First-principles data

crystal & space group & method & remark & result & experiment \\
\hline
intermetallic Ca$_5$Zn$_4$ & C2/m & r2SCAN & - & bulk elastic modulus 26 GPa & - \\
nickel rhodium sulfide (Ni$_8$RhS$_8$) & Fm$\bar{3}$m & r2SCAN & - & 450 nm reflectance 51 %; 550 nm reflectance 57 %; 633 nm reflectance 55 %; 650 nm reflectance 54 % & - \\
δ-strontium metasilicate & - & r2SCAN & - & dominant Raman mode frequency 636 cm^-1; area fraction of the most intense Raman line in per cent 24; Raman efficiency dS/dΩ of the most intense line 26 ×10⁻⁹ per cm per sr; spectrally integrated Raman efficiency (all bands) 110 ×10⁻⁹ per cm per sr; ⟨ε$_∞$⟩ 2.73 & - \\
Na$_2$IrO$_3$ (sodium iridate) & C2/m & r2SCAN+D4 & - & a-axis length 5.460 Å; lattice parameter b 9.437 Å; cell length c 5.519 Å; ∠(a, c) 109.64 ° & a = 5.43, b = 9.4, c = 5.61 Å (single crystal, single-crystal XRD, on the paper's own axes) \\
intermetallic NbAu$_2$Zn & P4/mmm & r2SCAN & - & Nb 4d orbital occupancy per atom 4.4; occupied Nb 4d band centre relative to E$_F$ -2.26 eV; Au 5d orbital occupancy per atom 9.6; occupied Au 5d band centre relative to E$_F$ -5.19 eV; Zn 3d orbital occupancy per atom 10; occupied Zn 3d band centre relative to E$_F$ -7.80 eV & - \\
RbGeB3O7 & Pna21 & r2SCAN & signs depend on the cell's orientation & piezoelectric tensor component e$_{15}$ 0.06 C/m2; piezoelectric tensor component e$_{24}$ 0.10 C/m2; piezoelectric tensor component e$_{31}$ 0.04 C/m2; piezoelectric tensor component e$_{32}$ 0.09 C/m2; piezoelectric tensor component e$_{33}$ -0.14 C/m2 & - \\
Ba2CuAu3Ge4 & P-4m2 & r2SCAN & - & unscreened Drude plasma energy 4.68 eV; lowest bare plasma energy over all polarisations 3.31 eV; lowest plasmon energy ħω_pl 12.09 eV; localised surface plasmon Q factor (−ε$_1$/ε$_2$) for 633 nm light 0.32; solar absorptance at zero transmittance 41 %; daylight transmission at 10 nm thickness 39 % & - \\
KAsBr3 & C2/m & r2SCAN+rVV10 & - & electron effective mass m* 3.10 m_e & - \\
Mg2Zn2STe2Se & Pm & r2SCAN+SOC & - & enthalpy of formation -0.95 eV atom⁻¹ & - \\
Ti$_6$Si$_2$P & P$\bar{6}$2m & r2SCAN & - & unscreened Drude plasma energy 2.36 eV; lowest bare plasma energy over all polarisations 1.67 eV; lowest plasmon energy ħω_pl 18.70 eV; localised surface plasmon Q factor (−ε$_1$/ε$_2$) for 633 nm light 0.33; solar absorptance at zero transmittance 43 %; daylight transmission at 10 nm thickness 32 % & - \\
Rh2CoRuAl4 & R-3m & HSE06 & - & enthalpy of formation -1.05 eV atom⁻¹ & - \\
intermetallic Sc$_3$ZrMn$_8$ & P1 & r2SCAN & - & DOS at E$_F$ 0.81 per eV per atom & - \\